compound & symmetry & case & lab value & method & remark & CBM depth below vacuum [eV] \\
\hline
CsGaS$_{2}$-mC16(100) surface & C2/c & film thickness 10.7 Å & - & PBE+D3(BJ) & - & 2.5 \\
Mg$_{3}$Cd$_{3}$S$_{3}$Te$_{2}$Se(10$\bar{1}$0) surface & P31m & film thickness 19.5 Å & - & RPBE & - & 3.9 \\
WS$_{2}$ & P6$_{3}$/mmc & isolated sheet, 3L & WS2 (R3m): surface electron affinity 3.62 eV (film, 1 layer, inverse photoemission with UPS) & LDA & - & 4.3 \\
rocksalt PbS(001) surface & - & film thickness 5.9 Å & PbS (Fm-3m): surface electron affinity 4.6 eV (300 K) & LAK & - & 2.4 \\
InP(110) surface & - & film thickness 6.3 Å & surface electron affinity 4.4 eV ((110) face, derived from the photoelectric threshold) & r²SCAN & - & 4.5 \\
low quartz (SiO$_{2}$) & - & (0001) slab, film thickness 10.9 Å & SiO2 (amorphous): surface electron affinity 0.9 eV (298 K) & PBEsol+D3 & - & 4.6 \\
GeSi$_{2}$N$_{4}$(010) surface & P2$_{1}$/m & film thickness 4.4 Å & - & GGA-PBEsol & - & 5.3 \\
In$_{6}$TeSe$_{2}$S$_{3}$ & Cm & isolated sheet, 1-layer & - & PBE+D3(BJ) & doubtful & 4.6 \\
LiO$_{4}$I & I4$_{1}$/a & isolated sheet, 1-layer & - & PBEsol+D3 & - & 6.3 \\
HfSnSe$_{4}$ & C2/m & isolated sheet, 2L & - & LDA & - & 5.5 \\
ordered In$_{0.25}$Ga$_{0.25}$Al$_{0.5}$N(100) surface & I$\bar{4}$ & film thickness 4.6 Å & - & r2SCAN+D3(BJ)-ATM & - & 3.4 \\
HfSnO$_{4}$(100) surface & Cmmm & film thickness 6.8 Å & - & GGA-PBE & - & 6.0 \\
GeSiO4 & C2221 & (110) surface, 10.1 Å film & - & GGA-PBE & - & 4.5 \\
ordered Sn$_{0.5}$Si$_{0.5}$O$_{2}$(110) surface & C222$_{1}$ & film thickness 15.4 Å & - & GGA-PBEsol & - & 5.7 \\
ordered Hf$_{0.25}$Zr$_{0.75}$S$_{2}$ & P$\bar{3}$m1 & isolated sheet, 1-layer & - & HSE06@PBE & - & 4.9 \\
GaSe & - & isolated sheet & - & LDA & - & 4.0 \\